DFT results

compound  symmetry  case  experiment  method  remark  result
PdAu2F8  P2_1/c, No. 14  for T = 600 K  -  r²SCAN  -  ω at 50% κph accumulation (100 nm grains) 37 cm^-1; ω at 90% κph accumulation (100 nm grains) 119 cm^-1
Pt4AuNi5  P4/mmm  spins ferromagnetic  -  HISS  -  calculated energy band gap 0.00 eV
V3Ge  P4/mmm, No. 123  -  V3Ge (Pm-3n): resistivity = 113.1 μΩ cm, electron–phonon coupling constant = 0.61 (by McMillan's formula, McMillan formula from Tc and the calorimetric Debye temperature); V3Ge (cubic, Pm-3n): resistivity = 89 μΩ cm  GGA-PBEsol  -  ρab (phonon-limited, 300 K) 68.49 uOhm cm; phonon-limited resistivity along the c axis at room temperature 43.79 uOhm cm; electron-phonon coupling constant λ 0.733; electronic mean free path at room temperature 1.962 nm
YNi2InO7  P4_122, No. 91  (101) face, spin-restricted  -  r2SCAN+U  may be polar  surface energy σ 1.49 J/m^2
B6P5N  P-62m, No. 189  -  -  r2SCAN+rVV10  -  directionally averaged hole effective mass (harmonic mean) 0.241 mₑ; highest Γ-point phonon frequency of the simulation cell 1104 cm^-1
FePt2Ni  P4/mmm  -1.5% uniaxial strain along [001]  -  LDA  -  calculated energy band gap 0.00 eV
CeHI2  P6_3/mmc, No. 194  -  -  HSE06+D3(BJ)  doubtful  calculated energy band gap 3.24 eV
β-GaAlO3  -  F_O center, 4i site at (0.17, 0, 0.62), under the growth conditions most favorable for the defect  -  r2SCAN with HSE06 band edges  further charges may be stable  formation energy ΔEf with the Fermi level at the center of the bandgap 0.06 eV
SrIn2Se4  I422, No. 97  fixed CaIn2Se4 cell  -  r²SCAN  without LO-TO splitting  ω_max(Γ) 251 cm^-1
cubic Mn3Ga  Fm-3m  -  Mn3Ga (I4/mmm): ordered moment = 3 μB (powder, for Mn, neutron diffraction)  r²SCAN  -  density of states N(E) averaged over approximately EF ± 0.2 eV 0.613 states/eV per atom; ⟨vF⟩ 3.879 10⁵ m/s; spin polarization ratio near the Fermi energy -9.22 %; largest single-site spin moment (m_max) 3.685 μB
YGa6 on GaP(001)  -  -  -  r²SCAN  -  interfacial energy σ 0.35 J/m^2
trirutile Bi2MgO6  -  -  -  r2SCAN+rVV10  -  modulus of rigidity 70 GPa; tensile modulus 181 GPa